formula	space group	system	experiment	method	remark	result
BeHoSi	P-6m2	-	-	r2SCAN meta-GGA	-	density 6.50 g/cc; decomposition energy ΔE<sub>d</sub> (compound minus competing phases) -54 meV/atom; total density of states (TDOS) at E<sub>F</sub> 0.37 per eV per atom
Sr2CaO3	P-3m1	-	-	HSE06 hybrid DFT	-	calculated energy gap 4.87 eV
Zn<sub>2</sub>PdHf<sub>3</sub>	P4mm	-	-	r2SCAN meta-GGA	-	closest Pd–Zn contact distance 2.72 Å; closest Hf–Pd contact distance 2.80 Å; closest Hf–Zn contact distance 2.86 Å
LiNbO3-type magnesium metasilicate	-	-	MgSiO3 (Pbca): electronic permittivity = 2.76 (along a, 60 K, polarised infrared reflectance); MgSiO3 (clinoenstatite, P21/c): refractive index = 1.66 (at 589 nm); MgSiO3 (enstatite, Pbca): size of the birefringence = 0.01 (at 589 nm)	N12	-	minimum optical phonon frequency ω<sub>min</sub> at the Γ point (imaginary modes negative) 276.5 1/cm; direction-averaged optical dielectric constant 3.183; orientationally averaged refractive index in the long-wavelength limit 1.784; n<sub>e</sub> − n<sub>o</sub> 0.006
Os<sub>2</sub>Sm<sub>3</sub>O<sub>10</sub>	P-1	-	-	r2SCAN meta-GGA	4f levels left out	calculated energy gap 0.00 eV
Co<sub>5</sub>Fe	P-62m	-	-	PET-OMat-S (machine-learned potential)	-	minimum optical phonon frequency ω<sub>min</sub> at the Γ point (imaginary modes negative) 148.4 1/cm
RuN<sub>3</sub>F<sub>2</sub> (20-1)	C2/m	-	-	r2SCAN+rVV10	-	E<sub>surf</sub> 0.14 J m⁻²
β-MoGe2	I4/mmm	-	MoGe2 (Pnma): volume = 15.65 Å³/atom (diffraction)	r2SCAN meta-GGA	-	volume 15.0 Å3/atom
V2Co2Rh	P4/mbm	-	-	r2SCAN meta-GGA	-	imaginary part of the interband dielectric function at 0.5 eV 75; imaginary part of the interband dielectric function at 0.75 eV 55; imaginary part of the interband dielectric function at 1 eV 46; imaginary part of the interband dielectric function at 1.25 eV 42; imaginary part of the interband dielectric function at 1.5 eV 41; imaginary part of the interband dielectric function at 2 eV 46
NiCrCaP<sub>2</sub>	I-4m2	-	-	r2SCAN meta-GGA	-	imaginary part of the interband dielectric function at 0.5 eV 27; imaginary part of the interband dielectric function at 0.75 eV 24; imaginary part of the interband dielectric function at 1 eV 19; imaginary part of the interband dielectric function at 1.25 eV 16; imaginary part of the interband dielectric function at 1.5 eV 14; imaginary part of the interband dielectric function at 2 eV 14
Mn<sub>4</sub>Be<sub>3</sub>Si<sub>3</sub>O<sub>12</sub>S	P-43n	for T = 300 K	-	r2SCAN+U	-	median phonon MFP for thermal transport 180 nm; median group velocity v<sub>g</sub> of the heat carriers 3.4 km/s; median relaxation time τ of the heat carriers 40 ps
barium tetrahydroaluminate	P4/mnc	-	-	HSE06 hybrid DFT	-	calculated E<sub>g</sub> (direct) 3.37 eV
ScY<sub>3</sub>Si<sub>2</sub>C	Immm	-	-	r2SCAN meta-GGA	-	bare plasma frequency ω<sub>pl</sub> 1.24 eV; Fermi velocity v<sub>F</sub> (rms) 4.35 ×10⁵ m/s; ρλ 149 ×10⁻¹⁶ Ω m²; lowest plasma frequency ω<sub>p</sub> 1.07 eV; largest principal value of ω<sub>p</sub> 1.48 eV; ρ × λ (best axis) 117 ×10⁻¹⁶ Ω m²
ernstburkeite (C<sub>2</sub>H<sub>30</sub>MgO<sub>18</sub>S<sub>2</sub>)	-	-	volume = 9.89 Å³/atom (diffraction)	r2SCAN+rVV10	-	volume 9.3 Å3/atom
ZrInAuTe<sub>3</sub>	Cmcm	-	-	r2SCAN+rVV10	-	density of states at the Fermi level with spin-orbit coupling 0.12 per eV per atom
TiAmNaO<sub>4</sub>	P2<sub>1</sub>/m	-	-	HSE06 hybrid DFT	-	calculated E<sub>g</sub> (direct) 1.82 eV
Pd<sub>5</sub>Mg<sub>4</sub>Sb<sub>4</sub>	R3m	-	-	r2SCAN meta-GGA	-	imaginary part of the interband dielectric function at 0.5 eV 62; imaginary part of the interband dielectric function at 0.75 eV 33; imaginary part of the interband dielectric function at 1 eV 16; imaginary part of the interband dielectric function at 1.25 eV 7.1; imaginary part of the interband dielectric function at 1.5 eV 4.0; imaginary part of the interband dielectric function at 2 eV 2.3
Nb<sub>3</sub>N<sub>2</sub> (01-12)	R-3c	-	-	r2SCAN meta-GGA	-	workfunction 3.29 eV
Ba<sub>2</sub>Se<sub>3</sub>	I4<sub>1</sub>md	-	-	r2SCAN meta-GGA	-	minimum optical phonon frequency ω<sub>min</sub> at the Γ point (imaginary modes negative) 26.11 1/cm
AuKSe	Cmcm	Au on the K site (AuK)	-	r2SCAN+rVV10 with HSE06 band edges	-	emission linewidth at room temperature for hole capture by the -2 charge state 0.41 eV
Ag2TeO4	Fddd	-	-	r2SCAN meta-GGA	-	number of electrons in occupied 2p states per O atom 5.0; barycentre of the filled part of the O 2p band referenced to the Fermi energy -3.77 eV
AuPtPdCo	P4mm	-	-	r2SCAN meta-GGA	-	calculated energy gap 0.00 eV
Cs4Sn3PbSb4	P3m1	-	-	HSE06 hybrid DFT	-	minimum optical phonon frequency ω<sub>min</sub> at the Γ point (imaginary modes negative) 33.74 1/cm
FrAcSe2	R-3m	-	-	r2SCAN+rVV10	-	in-plane (ab) hole effective mass 1.3 m₀; c-axis hole effective mass 1.8 m₀